First-principles data

[r²SCAN with HSE06 band edges] InNbO4 (space group P2/c), Mg on In's site, in the growth that favours it most: formation energy with Fermi level at valence band top (charge +1) = 0.81 eV, formation energy with Fermi level at valence band top (charge 0) = 1.72 eV, formation energy with Fermi level at valence band top (charge -1) = 2.64 eV
[DFT (r2SCAN)] Sr2Ca6Ru (space group Fm-3m, no. 225): permittivity at 633 nm (ε1) = -5.9, permittivity at 633 nm (ε2) = 8.1
[HSE06+SOC] Rb2PdI2Br4 (space group I4/mmm, no. 139), free carriers (electrons): Seebeck coefficient at 900 K (doping 1e+18 per cm³) = -535 μV/K, Seebeck coefficient at 900 K (doping 1e+19 per cm³) = -395 μV/K, Seebeck coefficient at 900 K (doping 1e+20 per cm³) = -213 μV/K, Seebeck coefficient at 900 K (doping 1e+21 per cm³) = -62 μV/K
[DFT (r2SCAN)] V4MoS8 (space group P6_3/mmc, no. 194): mean phonon frequency (V) = 277 cm-1, mean phonon frequency (Mo) = 171 cm-1, mean phonon frequency (S) = 296 cm-1
[r²SCAN+rVV10] Al2SbSe4 (space group P4/nnc, no. 126): energy above hull = 0.0 meV/atom, cohesive energy = 3.81 eV/atom, density = 4.42 g/cm³, formation energy with spin-orbit coupling = -0.789 eV/atom
[DFT (r2SCAN)] Cs2Rb3IrO6 (space group C2/m, no. 12): states at the Fermi level = 0.54 per eV per atom
[rev-vdW-DF2] NbSe2 (space group C2/m): volume = 22 Å³ per atom [lab value: NbSe2 (P-6m2): volume = 22.24 Å³/atom (diffraction)]
[hybrid DFT (HSE06)] BaMg2AgZn (space group I4mm), (100) surface, 6.8 Å film: calculated band gap = 0.0 eV
[rVV10] Sn2PbGeSe8 (space group P2/m, no. 10), +3% shear strain between [100] and [010]: lowest optical phonon at the zone centre (negative if imaginary) = -45.43 cm⁻¹
[r²SCAN+U] NaV2O5 (space group Pmmn) (remark: has imaginary modes; without LO-TO splitting): highest zone-center phonon frequency = 1008 cm⁻¹ [lab value: highest zone-centre phonon = 970 cm⁻¹ (alpha' high-temperature orthorhombic, single crystal, 300 K, polarized Raman scattering)]
[TM] ordered Mg0.25Hg0.75S (space group R3m, no. 160): volume = 25 Å³ per atom
[r²SCAN+rVV10] Ho2GeI2 (space group R-3m): nearest neighbours (Ho–Ge) = 2.86 Å, nearest neighbours (Ho–I) = 3.13 Å